| Crystal | Space group | Case | Method | V/N [Å^3/atom] | lab value |
|---|---|---|---|---|---|
| trigonal InBPSb | P3m1 | - | AM05 | 21.5 | - |
| tetragonal Cu$_3$CoCrSe$_4$ | P$\bar{4}$2m | - | r2SCAN | 19.6 | - |
| tetragonal Ca$_2$Mg$_2$GeSi | P4mm | - | r2SCAN | 23.4 | - |
| InP | - | +2% biaxial strain in the (111) plane | PET-OMat-S (machine-learned potential) | 27.2 | unstrained InP (F-43m): volume 25.27 Å³/atom (diffraction) |
| wurtzite BP | P63mc | +0.8% biaxial strain in the (11-20) plane | PBE+rVV10L | 11.9 | unstrained BP (F-43m): volume 11.77 Å³/atom (diffraction) |
| hexagonal Al$_2$SiC$_3$ | P6$_3$mc | - | PBE | 10.8 | - |
| monoclinic Cr$_3$W$_2$O$_{15}$ | C2 | - | r2SCAN | 12.8 | - |
| orthorhombic SbF$_3$ | Pnma | - | r²SCAN+D3 | 15.6 | SbF3 (Ama2): volume 16.76 Å³/atom (diffraction) |
| TiSi | Fm-3m | - | LDA | 15.6 | - |
| trigonal MgIn$_2$ | P$\bar{3}$m1 | - | r2SCAN | 24.4 | - |
| hexagonal Zr$_5$ZnSn$_3$ | P6$_3$/mcm | - | r2SCAN | 21.3 | - |
| monoclinic Ni$_4$ZnGaP$_2$ | Pm | no spin | r2SCAN | 12.3 | - |
| L21 YPd$_2$Sn | - | - | optB88-vdW | 20.0 | volume 18.96 Å³/atom (diffraction) |
| tetragonal Hf$_3$Nb$_2$N$_6$ | P4/mmm | - | r2SCAN | 11.9 | - |
| tetragonal K$_2$SeBr$_2$Cl$_4$ | I4/m | - | HSEsol | 28.1 | - |
| rhombohedral PbI$_2$ | R3m | - | r²SCAN+rVV10 | 41.6 | PbI2 (R-3m): volume 41.84 Å³/atom (diffraction) |
| orthorhombic Nb$_6$Cu$_5$Ga$_2$ | P2$_1$2$_1$2$_1$ | - | r2SCAN | 14.8 | - |
| RbAuI2 | I-42m | - | r²SCAN+rVV10 | 39.8 | - |
| cubic AlP | - | -1.5% biaxial strain in the (001) plane | GFN1-xTB (tight binding) | 21.2 | - |
| orthorhombic ScVGe$_4$ | F222 | - | MACE-MPA-0 (machine-learned potential) | 16.2 | - |
| triclinic LiV$_4$O$_5$ | P$\bar{1}$ | - | r2SCAN | 9.3 | - |
| rhombohedral GaSiSe | R$\bar{3}$m | - | r²SCAN+rVV10 | 24.4 | - |
| NaCa2Ir3O9 | Cmcm | - | r2SCAN | 11.2 | - |
| triclinic PbThF$_8$ | P$\bar{1}$ | - | r2SCAN | 14.2 | - |